DFT results

At the HSE06 hybrid DFT level, the (001) surface of SrBiAs (Cmcm) (10.8 Å film) (remark: doubtful) shows a density of states within about 0.2 eV of the Fermi level of 0.425 states/eV per atom.
According to r2SCAN+rVV10, Rb2PdBr5 (P4/mmm) has a magnetic moment of 0.00 μB/atom.
At the r2SCAN+rVV10 level, C12H12Br2CdN2O2 (P-1) shows a formation energy of -0.23 eV/atom.
According to r2SCAN meta-GGA, MgZrPd2Al2 (P-3m1) has a mean Bader basin volume (Mg) of 5.6 Å³, a mean Bader basin volume (Zr) of 15.3 Å³, a mean Bader basin volume (Pd) of 28.9 Å³ and a mean Bader basin volume (Al) of 11.3 Å³.
At the r2SCAN meta-GGA level, Ca2MnTeO6 (Fm-3m) (remark: not the ground state) shows a lowest optical phonon at the zone centre (negative if imaginary) of -227.3 cm⁻¹.
According to DFT-LDA, NaBaAs (P-6m2) has a volume of 29.1 Å³/atom.
At the optB86b-vdW level, Tl6SI4 (P4/mnc) shows a theoretical band gap of 1.51 eV. Experiment gives Tl6SI4 (P4/mnc) a band gap of 2.04 eV (direct).
At the r2SCAN meta-GGA level, Mg17.4Al13.7Si10.4O58.6 glass (remark: a learned potential made the glass) shows a formation energy of -2.986 eV/atom.
According to ωB97X, ordered Ge0.25Si0.75 (P3m1) (+2.4% biaxial strain parallel to (0001)) has a theoretical smallest direct gap of 5.221 eV.
At the r2SCAN+SOC level, V(In)^{×} in AgZn4In (F-43m) (24-atom simulation cell) (remark: doubtful) shows a density of states within about 0.4 eV of the Fermi level of 0.290 states/eV per atom.
At the revPBE+D3 level, L12 CoPt3 (remark: in its own antiferromagnetic order) shows a magnetic moment of 0.00 μB/atom. In experiments on it, the saturation moment per atom is 0.61 μB.
According to HSE06 hybrid DFT, laurionite-type barium hydroxide iodide has a theoretical least direct gap of 5.27 eV, a theoretical band gap with spin-orbit coupling of 4.95 eV and a theoretical least direct gap with spin-orbit coupling of 4.95 eV.